First-principles data

crystal, space group, system, lab value, functional, result
Be3ZnSe4, No. 215, -, -, DD-RSH-CAM, calculated smallest direct gap 4.026 eV
B3P2Sb, Imm2, at 2 GPa, -, hybrid DFT (HSE06), calculated smallest direct gap 1.432 eV
Cs3Rb2CuSbP, R3m, -, -, PBEsol+D3(BJ), calculated smallest direct gap 1.116 eV
CaSc2ZrO6, R3, -, -, DFT-PBEsol, calculated smallest direct gap 4.444 eV
AlB2As3, No. 119, -, -, TASK, calculated smallest direct gap 1.296 eV
K2SrCdSb2, No. 115, on the lattice of Rb2SrCdSb2, -, hybrid DFT (HSE06), calculated smallest direct gap 1.019 eV
MgBi2O6, No. 162, -, "MgBi2O6 (P42/mnm): band gap = 1.8 eV (powder, optical band gap)", MN12-L, calculated smallest direct gap 1.026 eV
orthorhombic ZnSiN2, Pna21, +4.5% shear strain between [001] and [100], -, hybrid DFT (HSE06), calculated smallest direct gap 5.126 eV; hole mass (harmonic mean over directions) 1.128 m_e; energy relative to the unstrained cell 6.674 meV/atom; shear stress 4.606 GPa
KMgCuS2, No. 13, +1.5% shear strain between [001] and [010], -, DD-RSH-CAM, calculated smallest direct gap 4.951 eV
S2As2O9, No. 14, at 0.5 GPa, -, HSE12, calculated smallest direct gap 6.542 eV; hole mass (harmonic mean over directions) 1.949 m_e
N3Cl, No. 36, -, -, GW (G₀W₀@PBE), calculated smallest direct gap 5.955 eV
Mg3ZnS2Se2, No. 160, -, -, HSEsol, calculated smallest direct gap 3.040 eV
NaSrSb, F-43m, -, -, DFT (LDA), calculated smallest direct gap 1.484 eV
C8H6F3NO, No. 2, at 1.5 GPa, -, evGW@r2SCAN, calculated smallest direct gap 6.484 eV
RbTlPdF3Br, No. 6, -1% biaxial strain in the (001) plane, -, mBEEF, calculated smallest direct gap 1.917 eV
Al2NP, No. 51, -, -, DFT (LDA), calculated smallest direct gap 0.261 eV
InAlGa2As4, No. 38, -, -, hybrid DFT (HSE06), calculated smallest direct gap 1.144 eV
La3O4Br, No. 123, -, -, hybrid DFT (HSE06), calculated smallest direct gap 4.204 eV
TiSn2PtSe8, No. 10, -, -, HSE06+D3, calculated smallest direct gap 0.669 eV
CdSnGeZnS4, No. 6, -, -, DD-r2SCANH, calculated smallest direct gap 1.774 eV
Be2Zn3CdSe2Te4, No. 5, -1% uniaxial strain along [100], -, PBEsol0, calculated smallest direct gap 2.640 eV
GaAl4As2Bi3, No. 119, on the lattice of GaAl4As2Sb3, -, DFT (r2SCAN), calculated smallest direct gap 0.615 eV
Be2SnSiAs4, No. 82, -0.8% biaxial strain in the (110) plane, -, GW (G₀W₀@r2SCAN), calculated smallest direct gap 1.533 eV
Y3InS6, R3, -, -, hybrid DFT (HSE06), calculated smallest direct gap 3.120 eV; hole mass (harmonic mean over directions) 0.722 m_e